Calculations on Mg6Rh5 [Immm, orthorhombic] with r²SCAN yield a V/N of 16 Å³ per atom.
Calculations on SrS3O9 [P21] with r²SCAN yield a V/N of 15 Å³ per atom.
With r²SCAN, we obtain for Sr2Ir5Ga4 [Fmmm] a V/N of 19 Å³ per atom.
With PET-OMat-S (machine-learned potential), we obtain for monoclinic CoGe a V/N of 13 Å³ per atom.
Measurements on HgSe (F-43m) find a volume of 28.07 Å³/atom (diffraction). Calculations on zinc-blende HgSe [F-43m] with GGA-PBEsol yield a V/N of 29 Å³ per atom.
With r²SCAN, we obtain for ZrNiRhIr [Pmmm, orthorhombic] a V/N of 15 Å³ per atom.
Calculations on Zr3WN6 [Cmc2_1, orthorhombic] with r²SCAN yield a V/N of 13 Å³ per atom.
With r²SCAN, we obtain for LaMgNiZn2 [Imm2, orthorhombic] a V/N of 19 Å³ per atom.